Computed values

GGA-PBEsol predicts that B20 chromium monosilicide has a spin moment of Cr of 0.00 μB.

GGA-PBEsol predicts that cubic Ca3Cr2Si3O12 [Ia-3d, cubic] has a spin moment of Cr of 2.36 μB.

revPBE gives PdCrO2 delafossite a spin moment of Cr of 2.27 μB. Experiment gives it an ordered moment of 2.2 μB (for Cr, at 2 K, by neutron diffraction, on a single crystal).

PBE0 gives spinel cadmium chromium sulfide a spin moment of Cr of 2.87 μB. Measurements on it find an ordered moment of 3 μB (normal cubic spinel, single crystal, for Cr, 2 K, SQUID magnetometry).

GGA-PBE gives cubic spinel cadmium chromite a spin moment of Cr of 2.38 μB.